| Compound | Space group | System | Functional | Remark | Formation energy [eV/atom] | experiment |
|---|---|---|---|---|---|---|
| TaSb2 (tantalum diantimonide) | I4/mcm | - | r2SCAN | - | -0.06 | - |
| PbTiS3 | P4mm | - | r2SCAN | - | -1.06 | - |
| Zr2Al | I4/mmm | - | PBE | - | -0.28 | - |
| SrNiPbSn3 | Cmcm | - | PBE | - | -0.32 | - |
| RbAuS3 | C2/c | - | r2SCAN+rVV10 | - | -0.50 | - |
| Li4NiZnSi2 | P-4m2 | - | PBE | - | -0.34 | - |
| KLuTe2 | P-3m1 | - | HSE06 | - | -1.53 | - |
| GaAl2As3 | P3m1 | - | LDA | doubtful: it includes the strain energy of another functional's geometry | -0.44 | - |
| SbCH3Cl2 | P21/m | - | r2SCAN+rVV10 | - | -0.49 | - |
| CsRhF7 | C2/m | - | r2SCAN | - | -1.79 | - |
| NaNbTeS | P-3m1 | - | r2SCAN | - | -1.03 | - |
| ErCuGe | P63mc | - | r2SCAN | - | -0.77 | - |
| Ba(OH)Cl·2H2O | P4/nmm | - | r2SCAN | - | -1.59 | BaCl2Ba(OH)2(H2O)4 (phase not stated): formation enthalpy -3037.6 kJ/mol (298 K) |
| Pd7Ga2 | C2/m | - | PBE | - | -0.41 | - |
| Ag2SeO3 (silver selenite) | P31m | - | rev-vdW-DF2 | - | -0.41 | Ag2SeO3 (P21/c): formation enthalpy -365.2 kJ/mol (compiled table of standard thermodynamic values) |
| TlMnSe2 | C2/m | - | r2SCAN | - | -0.58 | - |
| BaRhSn | P4/nmm | - | r2SCAN | - | -0.64 | - |
| LaC6 | P6/mmm | - | r2SCAN | - | -0.14 | - |
| HfTa3Al2C2 | P3m1 | - | r2SCAN | - | -0.67 | - |
| Th3Pt3Sb4 | I-43d | - | r2SCAN | - | -1.27 | - |
| HgMgSe2 | P63mc | - | r2SCAN | - | -0.84 | - |
| LiMgGa | Pnma | treated as non-magnetic | r2SCAN | - | -0.22 | - |
| CaAu2 | P6/mmm | - | PBEsol | - | -0.66 | - |
| Ga2PSb | Cm | - | PBEsol | - | -0.18 | - |